PET-OMAD-S (machine-learned potential) run on CdHgZn2S4 (P3m1) finished: formation energy = -0.59 eV/atom
r²SCAN+U+rVV10 run on cesium iron chromium bromide (Cs2FeCrBr6) (Cc, No. 9) finished: formation energy = -1.41 eV/atom
HSE06+D3 run on Li2NbSe2Br (P63/mmc, No. 194) finished: formation energy = -1.40 eV/atom
DFT (r2SCAN) run on tungsten rhenium boride (W2ReB12) (Cmcm, No. 63) finished: formation energy = -0.24 eV/atom
DFT (r2SCAN) run on Li2BaBi2 intermetallic (I4/mmm, No. 139) finished: formation energy = -0.83 eV/atom
vdW-DF3-opt2 run on Na2BeZnP2 (Ibam) finished: formation energy = -0.44 eV/atom
DFT (r2SCAN) run on Na5LuMo4O16 (I41/a) finished: formation energy = -2.41 eV/atom
r²SCAN+rVV10 run on CsPb2ClF4 (R-3m) finished: formation energy = -2.44 eV/atom
DFT (r2SCAN) run on M'-type yttrium orthotantalate finished: formation energy = -3.57 eV/atom; vs lab value: formation enthalpy = -2067 kJ/mol, or -3.571 eV/atom (M' monoclinic, powder, 298 K, oxide melt solution calorimetry with literature oxide enthalpies)
r²SCAN+rVV10 run on lead metagermanate (R-3, No. 148) finished: formation energy = -1.69 eV/atom
DFT (r2SCAN) run on silver mercuric iodide (P21/m, No. 11) finished: formation energy = -0.29 eV/atom
DFT-PBEsol run on calcium lanthanum germanide (Ca2La3Ge3) (P63/mcm, No. 193) finished: formation energy = -0.72 eV/atom
DFT (r2SCAN) run on RuIr2Be (P4/mmm) finished: formation energy = -0.30 eV/atom
DFT (r2SCAN) run on V2O5 (C2/m) finished: formation energy = -2.42 eV/atom; vs lab value: V2O5 (Pmmn): formation enthalpy = -1551 kJ/mol (powder, 298 K, standard enthalpy quoted from the CRC Handbook)
DFT-PBE run on potassium silver sulfide (K2Ag4S3) (C2/m, No. 12) finished: formation energy = -0.49 eV/atom
r²SCAN+rVV10 run on copper manganese bromide (CuMnBr4) (P-42c, No. 112) finished: formation energy = -0.73 eV/atom